## HfPbO3 (Pbam, 40 atoms per cell, diffraction)
Lab-measured results
cell volume: 558.9 Å³

## TlFe2Se2 (I4/mmm, Z = 2, X-ray diffraction)
Lab-measured results
cell volume: 211.8 Å³

## Sr3(PO4)2 (R-3m, hexagonal axes, 39 atoms per cell)
Lab-measured results
cell volume: 497.9 Å³

## Cu3TePbO7 (Pnma, 48 atoms per cell, diffraction)
Lab-measured results
cell volume: 587.2 Å³

## H21C6N2Cl3 (P21, Z = 2, diffraction)
Lab-measured results
cell volume: 631.6 Å³

## LiGd3GeS7 (hexagonal, P63, Z = 2)
Lab-measured results
cell volume: 488.3 Å³

## Mn4C (Pm-3m, 5 atoms per cell, X-ray powder diffraction)
Lab-measured results
cell volume: 58.08 Å³

## Cs2ZrI6O18 (R-3, hexagonal axes, 81 atoms per cell, diffraction)
Lab-measured results
cell volume: 1406 Å³